| crystal | space group | case | theory | remark | result | observed |
|---|---|---|---|---|---|---|
| rock-salt scandium monoantimonide | Fm-3m | - | AM05 | - | electronic density of states near the Fermi level (within about 0.2 eV) 0.185 states/eV per atom; ⟨vF⟩ 6.859 10⁵ m/s; GH 36.99 GPa; E_Hill 94.68 GPa; C11 169.5 GPa; C12 22.76 GPa | - |
| PdNiSi | Amm2 | (010) surface, 22.5 Å thick film | DFT-PBEsol | - | electronic density of states near the Fermi level (within about 0.2 eV) 0.299 states/eV per atom | - |
| In (indium metal) | Cmce | - | DFT-r2SCAN | - | electronic density of states near the Fermi level (within about 0.2 eV) 0.231 states/eV per atom; ⟨vF⟩ 7.282 10⁵ m/s; Drude plasma energy ħω_p averaged over directions 4.930 eV; direction-averaged ρλ 24.64 10⁻¹⁶ Ω m² | In (I4/mmm): plasma energy = 10.9 eV (unrestricted Drude plus two-Lorentz fit) |
| SrCu2P2 | I4/mmm | - | DFT-r2SCAN | - | electronic density of states near the Fermi level (within about 0.2 eV) 0.218 states/eV per atom | - |
| Ga2BC2 | I4/mmm | - | DFT-PBEsol | - | electronic density of states near the Fermi level (within about 0.2 eV) 0.152 states/eV per atom | - |
| Ti2CS MAX phase | - | - | DFT-PBE | - | electronic density of states near the Fermi level (within about 0.2 eV) 0.249 states/eV per atom | - |
| Ni3Al (trinickel aluminide) | Fm-3m | - | DFT (LDA) | doubtful | electronic density of states near the Fermi level (within about 0.2 eV) 0.672 states/eV per atom | - |
| TaMo2 | P-3m1 | on the lattice of WMo2 | DFT (LDA) | - | electronic density of states near the Fermi level (within about 0.2 eV) 0.496 states/eV per atom; ⟨vF⟩ 7.828 10⁵ m/s | - |
| hexagonal close-packed rhenium | - | (0001) biaxial strain, ε∥ = +2.4%, ε⊥ = 0 | DFT-r2SCAN | - | electronic density of states near the Fermi level (within about 0.2 eV) 0.852 states/eV per atom; ⟨vF⟩ 4.590 10⁵ m/s; elastic strain energy 45.62 meV/atom; average in-plane normal stress (+ tensile, − compressive) 19.29 GPa | - |
| PbAl2C2 | P-3m1 | - | LAK | - | electronic density of states near the Fermi level (within about 0.2 eV) 0.213 states/eV per atom | - |
| antifluorite diberyllium boride | - | - | DFT-PBE | - | electronic density of states near the Fermi level (within about 0.2 eV) 0.250 states/eV per atom; ⟨vF⟩ 9.581 10⁵ m/s; GH 113.3 GPa; E_Hill 270.0 GPa; C11 266.0 GPa; C12 85.80 GPa | shear modulus = 123 GPa (ceramic, ultrasonic velocity) |
| WNbMo2 | C2/m | - | revTPSS | - | electronic density of states near the Fermi level (within about 0.2 eV) 0.439 states/eV per atom; ⟨vF⟩ 7.522 10⁵ m/s | - |
| alpha-Sn | Fd-3m | +2.4% biaxial strain in the (111) plane | WC+SOC | - | electronic density of states near the Fermi level (within about 0.2 eV) 0.100 states/eV per atom | - |
| hcp metallic lithium | P63/mmc | - | DFT-PBE | - | electronic density of states near the Fermi level (within about 0.2 eV) 0.487 states/eV per atom; ⟨vF⟩ 7.744 10⁵ m/s; Drude plasma energy ħω_p averaged over directions 6.580 eV; intraband plasma energy for polarisation parallel to the basal plane 6.590 eV; ωp ∥ c 6.559 eV; direction-averaged ρλ 9.554 10⁻¹⁶ Ω m² | Li (Im-3m): plasma energy = 6.4 eV (by fitting optical data), plasma energy = 6.4 eV (Drude fit to optical data) |
| TiAgGa2 | I-4m2 | - | DFT-r2SCAN | - | electronic density of states near the Fermi level (within about 0.2 eV) 0.662 states/eV per atom; ⟨vF⟩ 4.497 10⁵ m/s; GH 44.57 GPa; E_Hill 117.8 GPa; C11 164.0 GPa; C12 104.8 GPa | - |
| WSiC2 | P63mc | - | DFT-r2SCAN | - | electronic density of states near the Fermi level (within about 0.2 eV) 0.324 states/eV per atom | - |
| HfTiN2 | P-6m2 | (11-20) surface, 9.1 Å thick film | DFT-PBEsol | - | electronic density of states near the Fermi level (within about 0.2 eV) 0.587 states/eV per atom | - |
| hcp osmium | - | - | DFT (LDA) | - | electronic density of states near the Fermi level (within about 0.2 eV) 0.567 states/eV per atom; ⟨vF⟩ 8.094 10⁵ m/s | - |
| ScCu2Al | Fm-3m | on the lattice of ScCu2Ga | DFT-PBEsol | - | electronic density of states near the Fermi level (within about 0.2 eV) 0.385 states/eV per atom; ⟨vF⟩ 5.637 10⁵ m/s; GH 56.38 GPa; E_Hill 147.3 GPa; C11 173.3 GPa; C12 103.0 GPa | - |
| AgCuAl2 | P2/m | - | DFT-PBE | - | electronic density of states near the Fermi level (within about 0.2 eV) 0.330 states/eV per atom; ⟨vF⟩ 8.903 10⁵ m/s; GH 29.95 GPa; E_Hill 81.64 GPa; Poisson's ratio (Voigt–Reuss–Hill average) 0.363; longitudinal wave velocity of the polycrystalline aggregate 4.782 km s⁻¹ | - |
| CsCl-type RhIn | Pm-3m | - | LAK | - | electronic density of states near the Fermi level (within about 0.2 eV) 0.517 states/eV per atom; ⟨vF⟩ 4.002 10⁵ m/s | - |
| D03 LaMg3 | - | - | rSCAN | - | electronic density of states near the Fermi level (within about 0.2 eV) 0.464 states/eV per atom; ⟨vF⟩ 6.002 10⁵ m/s | - |
| CdAgSb | F-43m | - | DFT (LDA) | - | electronic density of states near the Fermi level (within about 0.2 eV) 0.306 states/eV per atom; ⟨vF⟩ 9.391 10⁵ m/s | - |
| rock-salt tantalum(IV) carbide | Fm-3m | external pressure of 4 GPa | DFT-r2SCAN | - | electronic density of states near the Fermi level (within about 0.2 eV) 0.299 states/eV per atom; ⟨vF⟩ 10.09 10⁵ m/s; Drude plasma energy ħω_p averaged over directions 8.501 eV; direction-averaged ρλ 6.952 10⁻¹⁶ Ω m² | TaC (Fm-3m) at ambient pressure: plasma energy = 7.9 eV (fit to optical phase data) |